r²SCAN+DMFT at 600 K with a fixed double counting, paramagnetic run on intermetallic Ni4Pd4Cu [I4/mmm, #139], double counting: fixed, bands: r2scan, kelvin: 600 finished: energy gap from paramagnetic DMFT = 0.0 eV
r²SCAN+SOC run on Ag2CdSiSeS3 [Cm], holes (remark: The undoped crystal's own electrons and holes change the coefficient by 10 μV/K or more up to 10¹⁸ per cm³ at 900 K, and the second set's often at heavier doping and lower temperature too. Those values hang on the gap, and on giving electrons and holes the same relaxation time. r2SCAN usually makes a gap too narrow. HSE06 gives these bands a gap of 1.85 eV) finished: peak thermoelectric power factor per relaxation time at 300 K = 10 ×10¹⁰ W/(m K² s), peak thermoelectric power factor per relaxation time at 600 K = 23 ×10¹⁰ W/(m K² s), peak thermoelectric power factor per relaxation time at 900 K = 34 ×10¹⁰ W/(m K² s)
r²SCAN run on LuLi2GaS4 (lutetium lithium gallium sulfide) [I-4, #82] finished: hole effective mass (harmonic mean over directions) = 2.834 m₀
r²SCAN with HSE06 band edges run on filled skutterudite CeFe4P12 [Im-3, #204], substitutional Se impurity at the P site, in the growth limit that most favours this defect finished: E_f(q = +1, EF = E_VBM) = 0.76 eV, E_f(q = 0, EF = E_VBM) = 1.66 eV
HSE06+SOC run on CdSiN2 [Pna2_1, #33], valence-band holes finished: peak thermoelectric power factor per relaxation time at 300 K = 14 ×10¹⁰ W/(m K² s), peak thermoelectric power factor per relaxation time at 600 K = 38 ×10¹⁰ W/(m K² s), peak thermoelectric power factor per relaxation time at 900 K = 56 ×10¹⁰ W/(m K² s)
r²SCAN run on La6Ge3N2 [I4/mmm, #139] finished: ρλ along the worst axis = 375 ×10⁻¹⁶ Ω m²
HSE run on massicot (PbO) finished: calculated smallest direct band-gap energy Eg,dir = 3.44 eV, calculated Eg^SOC = 2.94 eV [experiment: band gap 2.8 eV (massicot (β), approximate value); PbO (P4/nmm): smallest direct gap 2.84 eV (300 K, optical absorption)]
r²SCAN+rVV10 run on MgCd4Ge2Te4Se3 [P3m1, #156] finished: magnetic moment = 0.00 μB per atom